* orthorhombic SrSnSe2 [Pmc2_1]: r2SCAN+rVV10 B/G 1.66, speed of sound (longitudinal) 3.60 km s⁻¹, S-wave velocity V_S 2.08 km s⁻¹, mean sound velocity v_m 2.31 km s⁻¹, θ_D 227 K, minimum lattice thermal conductivity κ_min 0.47 W/m·K
* tetragonal Sc3MgZn2 [P4/mmm]: r2SCAN Mg-site V_zz 0.11 ×10²¹ V/m², Mg quadrupolar asymmetry parameter η_Q 0.00, absolute value of the nuclear quadrupole coupling constant of magnesium 0.518 MHz, highest nuclear quadrupole resonance frequency of magnesium 0.156 MHz, Zn-site V_zz -0.18 ×10²¹ V/m², Zn quadrupolar asymmetry parameter η_Q 0.00
* rhombohedral ZnInGaSnO6 [R3]: HSE06 E_f -1.64 eV/atom
* tetragonal LaVO4 [I41/amd], at 3 GPa: mBEEF atomic volume 14.8 Å3/atom; vs experiment: LaVO4 (P21/c) at ambient pressure: volume = 13.90 Å³/atom (293 K, diffraction)
* AgCuZnF6 [C2/c]: r2SCAN+U Ag-site V_zz -16.6 ×10²¹ V/m², Ag quadrupolar asymmetry parameter η_Q 0.80, Cu-site V_zz -23.4 ×10²¹ V/m², Cu quadrupolar asymmetry parameter η_Q 0.02, absolute value of the nuclear quadrupole coupling constant of copper 124 MHz, highest nuclear quadrupole resonance frequency of copper 62.2 MHz
* cubic KBaP [F-43m]: WC median of the optical transition energies 3.393 eV
* rhombohedral Cr3Bi2 [R-3m]: PET-OMat-S (machine-learned potential) Voigt–Reuss–Hill shear modulus 28.28 GPa, polycrystalline Young's modulus (Hill) 74.45 GPa, elastic constant C11 98.11 GPa, elastic constant C12 48.99 GPa, elastic constant C13 48.51 GPa, elastic constant C33 122.6 GPa
* TlSiS3 [P-31m], +1% biaxial strain in the (0001) plane: r2SCAN+D3(BJ) lowest ω_opt(Γ) (< 0 if imaginary) 28.48 cm⁻¹
* Sc6Sn2N [Fm-3m]: SevenNet-0 (machine-learned potential) E_f -0.94 eV/atom
* crystalline tungsten carbide in contact with a-HfSiO4, with 2 O/nm² at the interface: r2SCAN with HSE06 band edges (remark: a learned potential made the glass; doubtful) hole injection barrier 3.895 eV
* perovskite KZnF3: BEEF-vdW elastic constant C33 105 GPa, elastic constant C44 33.8 GPa, elastic constant C66 33.8 GPa; vs experiment: C44 = 38.1 GPa
* MnPt3Cu [Cmcm]: PBEsol+DMFT (remark: not the ground state) maximum PM-phase persistent d-shell moment 3.865 Bohr magnetons, maximum instantaneous local moment of a d shell 3.984 Bohr magnetons
* trigonal Sn2Sb2Te5 [P-3m1]: r2SCAN+rVV10 ε_2 at 3 eV excluding the intraband (Drude) term 12, ε_2 at 5 eV excluding the intraband (Drude) term 4.8
* orthorhombic AgCoPdO4 [Imma]: r2SCAN+U mean force-constant self-term for Ag 102 N/m, mean force-constant self-term for Co 461 N/m, mean force-constant self-term for Pd 521 N/m, mean force-constant self-term for O 243 N/m
* amorphous As23Ga23Ge21Se33: r2SCAN+rVV10 (remark: a learned potential made the glass; this method failed its lab check; its conductivities tend to be low) diffuson thermal conductivity (Allen-Feldman) at 300 K 0.231 W/m·K, thermal diffusivity a (T = 300 K) 0.148 mm²/s
* monoclinic W2VC3 [Cm]: PBEsol+DMFT maximum PM-phase persistent d-shell moment 0.175 Bohr magnetons, maximum instantaneous local moment of a d shell 1.742 Bohr magnetons, quasiparticle mass enhancement 1.110
* trigonal InAl5P4As2 [P3m1]: rMS-RPBEl hole conductivity effective mass (directional harmonic mean) 0.298 m₀
* monoclinic YLuC3N6 [Cm]: HSE06+BSE (remark: doubtful) electron–hole binding energy of the lowest direct excitonic state 0.798 eV, energy of the first bright exciton 3.038 eV
* orthorhombic Nb4Mo3Rh [Pmmm]: r2SCAN volume-normalized absorption cross section of a small nanosphere in water (400–700 nm) 11 μm²/μm³, volume-normalized absorption cross section of a small nanosphere in water (700–1350 nm) 2.6 μm²/μm³
* monoclinic Cu2SiS3: r2SCAN pressure derivative of the band gap 17.8 meV/GPa, calculated volumetric deformation potential of the energy gap -1.55 eV, calculated dE_g^dir/d ln V -3.82 eV, bulk modulus of elasticity 86.9 GPa
* CsK2Mn(PO4)2 [C2/m]: r2SCAN+U Cs-site V_zz -6.03 ×10²¹ V/m², Cs quadrupolar asymmetry parameter η_Q 0.40, absolute value of the nuclear quadrupole coupling constant of cesium 0.500 MHz, highest nuclear quadrupole resonance frequency of cesium 0.105 MHz, K-site V_zz -0.33 ×10²¹ V/m², K quadrupolar asymmetry parameter η_Q 0.44
* monoclinic In3Ga2N2As3 [Cm]: MACE-MPA-0 (machine-learned potential) atomic volume 20.9 Å3/atom
* monoclinic K3ScCr2S6 [C2/m]: r2SCAN E_hull 19 meV per atom, atomisation energy per atom 4.11 eV/atom, mass per unit volume 2.98 g cm⁻³
* Ba5Al5P [P-6m2]: r2SCAN modulus of rigidity 19.8 GPa, E 49.6 GPa, Poisson's ratio ν 0.25, mass per unit volume 4.20 g cm⁻³, bulk modulus of elasticity 33.0 GPa, universal anisotropy index A^U 0.22